Computed values

Task: estimate the r2SCAN+rVV10 result for titanium nitrate (Ti(NO3)4) [P21/c].
Answer: volume per atom 12.2 Å³ per atom
As measured, it has a volume of 13.18 Å³/atom (diffraction).